DFT results

Mn3PtTe8 (R-3m, #166) | r2SCAN+rVV10 | magnetisation: 0.34 T | spin polarisation at Fermi level: 55 %
CrSbSe (P21/c, #14) | r2SCAN | distance to the next valence band of its spin: 0.47 eV
BaPtBi (P-6m2, #187) | r2SCAN+rVV10 | states at Fermi level with spin-orbit coupling: 0.56 per eV per atom
Zr3Sn (Pmmn, #59) | r2SCAN | volume: 22.4 Å³/atom; vs experiment: Zr3Sn (Pm-3n): volume 22.31 Å³/atom (diffraction)
LaFeGa5 (P4/mmm, #123) | r2SCAN (remark: not the ground state; doubtful; without LO-TO splitting) | top optical phonon: 239 cm-1
8-manganese tetraphosphide (C2/c, #15) | r2SCAN | nearest neighbours (P–P): 2.18 Å | nearest neighbours (Mn–P): 2.20 Å
Al3C2 (R-3m) | r2SCAN | volume: 12.0 Å³/atom
Rb3AlH6 (Fm-3m, #225) | HSE06 | calculated smallest direct gap: 4.166 eV